First-principles data

| Compound | Space group | Case | Functional | Remark | Result | measured |
|---|---|---|---|---|---|---|
| Ti3NbFe4 | P4/mmm, No. 123 | - | r2SCAN | - | Ti 3d PDOS at EF (states/eV/Ti atom) 0.39; Nb 4d PDOS at EF (states/eV/Nb atom) 0.83; Fe 3d PDOS at EF (states/eV/Fe atom) 0.61 | - |
| NiPtCu | Imm2, No. 44 | - | r2SCAN+SOC | - | magnetic hardness parameter √(K/(μ₀M_s²)) 3.60; theoretical (BH)_max 25 kJ/m³; spin magnetization 0.36 T | - |
| CuScS2 | P3m1 | - | r2SCAN | - | modulus of rigidity 41 GPa; tensile modulus 107 GPa | - |
| Y2Ni2Ga | C2/c, No. 15 | - | r2SCAN | - | incompressibility 96 GPa | - |
| cubic Fe4N(110)/cubic SnTe(110) junction | - | - | r2SCAN+rVV10 | - | minimum interfacial distance 2.57 Å; interfacial dipole energy -0.502 eV | - |
| amorphous Sn66Zn27Hf7 oxide | - | - | r2SCAN+rVV10 | a learned potential made the glass | minimum thermal conductivity at room temperature (Cahill-Pohl model) 0.97 W m-1 K-1; high-temperature minimum thermal conductivity (Cahill model) 1.1 W m-1 K-1; longitudinal speed of sound 5.20 km/s; shear wave speed 2.70 km/s | - |
| Y3Ir2Ga7 | Cmmm | - | r2SCAN | - | average Y Bader charge 1.69 e; average Ir Bader charge -1.73 e; average Ga Bader charge -0.23 e | - |
| ScGa7N8 | Cm, No. 8 | - | r2SCAN | - | occupation n_3d per Sc atom 1.4; DOS-weighted average of E − E_VBM over occupied Sc 3d states -2.20 eV; occupation n_4s per Ga atom 0.8; DOS-weighted average of E − E_VBM over occupied Ga 4s states -7.04 eV; occupation n_4p per Ga atom 1.0; DOS-weighted average of E − E_VBM over occupied Ga 4p states -3.23 eV | - |
| Y5Co2Al | I4/mcm, No. 140 | - | r2SCAN | - | Y 4d PDOS at EF (states/eV/Y atom) 0.61; Co 3d PDOS at EF (states/eV/Co atom) 0.34; Al 3p PDOS at EF (states/eV/Al atom) 0.42 | - |
| aluminium arsenate | Cmcm, No. 63 | - | r2SCAN | - | energy above hull (E_hull) 34 meV/atom; cohesive energy Ec 5.11 eV per atom; crystal density 4.39 g/cm^3 | AlAsO4 (P3121): density = 3.25 g/cm³ |
| HfRhIr2 | P4/mmm | - | r2SCAN | - | imaginary part of the interband dielectric function at 3 eV 27; imaginary part of the interband dielectric function at 5 eV 15 | - |
| Cu2MgSiTe3S | Cm | N on Te's site, site 4b at 0.13 0.24 0.74 | r2SCAN+rVV10 with HSE06 band edges | further charges may be stable | charge-state transition level (0/-) referenced to the VBM 0.21 eV; charge-state transition level (0/-) under the CBM 1.51 eV | - |
| Ti2NbCo6Ni3 | R3m, No. 160 | - | r2SCAN | - | average DOS within approximately ±0.4 eV of the Fermi level 0.939 states/eV per atom | - |
| Sc2Zr2BiSb | I4mm, No. 107 | - | PET-OMat-S (machine-learned potential) | - | c44 28.40 GPa; Voigt-Reuss-Hill Poisson ratio ν_VRH 0.332; polycrystalline longitudinal elastic wave velocity vl 4.123 km/s; speed of sound (shear waves, polycrystal) 2.070 km/s; elastic Debye temperature θD 240.3 K | - |
| CaMgPd2Al2 | P-3m1, No. 164 | - | r2SCAN | - | calculated energy band gap 0.00 eV | - |
| hexagonal YGa2(11-20)/monoclinic Gd3BiO3(20-1) Schottky contact | - | - | r2SCAN+rVV10 with HSE06 band edges | this method failed a lab check: a barrier's change between two metals on one substrate; 4f levels left out | electron injection barrier 0.89 eV; hole injection barrier -0.27 eV | - |
| Mg4Au | I4/m, No. 87 | - | r2SCAN | elastically unstable | 11 component of the elastic stiffness tensor in Voigt notation 64.6 GPa; 12 component of the elastic stiffness tensor in Voigt notation 24.3 GPa; 13 component of the elastic stiffness tensor in Voigt notation 50.6 GPa; 33 component of the elastic stiffness tensor in Voigt notation 73.2 GPa; 44 component of the elastic stiffness tensor in Voigt notation 45.2 GPa; 66 component of the elastic stiffness tensor in Voigt notation 19.9 GPa | - |
| Ca3PtGa3Sn2 | P31m, No. 157 | - | HSE06 | - | average DOS within approximately ±0.4 eV of the Fermi level 0.299 states/eV per atom | - |
| In2GaAlTe4 | I-42m, No. 121 | (100)-oriented surface, 16.6 Å thick layer | HSE06 | doubtful: the cells may differ in a second way, such as a distortion that only some of them made, so their differences needn't come from the stated change | surface electron affinity χ 4.74 eV | - |
| cadmium cyanamide | I-42d, No. 122 | (110)-oriented surface, 3.4 Å thick layer | r2SCAN+D3(BJ) | - | surface IP 5.57 eV | - |
| FeGaF6 | R-3, No. 148 | - | r2SCAN+U | - | principal EFG component Vzz at the Fe site -0.51 ×10²¹ V/m²; EFG asymmetry parameter η at the Fe site 0.00; principal EFG component Vzz at the Ga site -0.37 ×10²¹ V/m²; EFG asymmetry parameter η at the Ga site 0.02; modulus of the gallium nuclear quadrupole coupling e²Qq/h 1.54 MHz; highest nuclear quadrupole resonance frequency of gallium 0.771 MHz | - |
| LaNi0.25Fe0.75O3 | R-3c | random alloy | r2SCAN+U | One of its two starts of the spins gave no result, and may have been far lower, so its energies are only upper limits | average magnitude of the local Fe spin moment (atomic spheres) 3.90 Bohr magnetons; average magnitude of the local Ni spin moment (atomic spheres) 1.53 Bohr magnetons; average magnitude of the local O spin moment (atomic spheres) 0.14 Bohr magnetons | - |
| Ba2Pt2In | Immm, No. 71 | - | r2SCAN | - | net magnetization 0.08 μB per atom | - |
| Ca2VO3 | Immm | - | r2SCAN+U | - | calculated energy band gap 2.75 eV | - |
| Zn2GeSiP4 | I-4, No. 82 | electrons as charge carriers | HSE06+SOC | - | peak relaxation-time-normalized power factor at room temperature with S at least 100 μV K⁻¹ in absolute value 5.2 ×10¹⁰ W/(m K² s); peak relaxation-time-normalized power factor at 600 K with S at least 100 μV K⁻¹ in absolute value 29 ×10¹⁰ W/(m K² s) | - |
| Ta4Nb4CN3 | P3m1, No. 156 | neutral N monovacancy (site 1 of 3), 48-atom supercell | PBEsol | - | average DOS within approximately ±0.4 eV of the Fermi level 0.470 states/eV per atom | - |
| Ca3Ge2P4 | P21/c, No. 14 | P monovacancy, Wyck. 4e, frac. coords 0.0 0.56 0.75, defect's lowest-energy growth limit | r2SCAN with HSE06 band edges | further charges may be stable | formation energy ΔEf with the Fermi level at the center of the bandgap 0.97 eV | - |
| TiPd2Zn | Pmmn, No. 59 | - | r2SCAN | - | formation energy -0.62 eV per atom | - |
| LaRh2O6 | P-31m | - | r2SCAN | - | principal EFG component Vzz at the O site -5.79 ×10²¹ V/m²; EFG asymmetry parameter η at the O site 0.73; modulus of the oxygen nuclear quadrupole coupling e²Qq/h 3.58 MHz; highest nuclear quadrupole resonance frequency of oxygen 0.991 MHz | - |
| CaCrO4 | I41/a | - | r2SCAN | - | principal EFG component Vzz at the Ca site -1.31 ×10²¹ V/m²; EFG asymmetry parameter η at the Ca site 0.00; modulus of the calcium nuclear quadrupole coupling e²Qq/h 1.29 MHz; highest nuclear quadrupole resonance frequency of calcium 0.277 MHz; principal EFG component Vzz at the Cr site 2.89 ×10²¹ V/m²; EFG asymmetry parameter η at the Cr site 0.00 | CaCrO4 (I41/amd): quadrupole coupling = 0.96 MHz (for Ca, for ⁴³Ca, by solid-state nuclear magnetic resonance, on a powder) |
| LiCaPb | P-6m2, No. 187 | wavelength: 633, thickness: 10 | r2SCAN | - | CIE 1976 colour parameter b* -4; CIELAB chroma C*ab 8; solar absorptance of a flat surface 53 %; luminous transmittance in daylight (10 nm film) 25 %; hyperbolic bandwidth 0.00 eV; 633 nm reflectivity contrast between light polarizations 21 points | - |
| VMoNbS6 | Cm, No. 8 | biaxially strained by -2% in the (001) plane | rVV10 | without LO-TO splitting | maximum zone-center phonon frequency (no LO-TO splitting) 415 cm⁻¹ | - |